Crystal; Symmetry; System; Functional; Remark; Result; experiment
MgB4; Pnma; -; r²SCAN; -; "lattice constant b 4.383 Å; lattice constant c 7.401 Å"; a = 5.464, b = 4.428, c = 7.472 Å (diffraction, on the paper's own axes)
LaIn2BiSe4; #10; S at the Se position (next to 2 Bi, 3 In and 1 La), 1 in 16; r²SCAN; doubtful: the cells may differ in a second way, such as a distortion that only some of them made, so their differences needn't come from the stated change; "lattice constant b 4.305 Å; lattice constant c 8.045 Å; mean distance from the doped site to its 6 nearest neighbours 3.021 Å; change in volume per atom 0.712 %"; -
CaV2O6; #12; -; GGA-PBEsol; -; "lattice constant b 3.613 Å; lattice constant c 7.165 Å; density 2.931 g/cm³; mean distance to the nearest neighbour 1.772 Å; β of the conventional cell 101.1 °; mean distance from V to its 5 nearest neighbours 1.815 Å"; a = 10.049, b = 3.671, c = 7.033 Å (powder XRD, on the paper's own axes)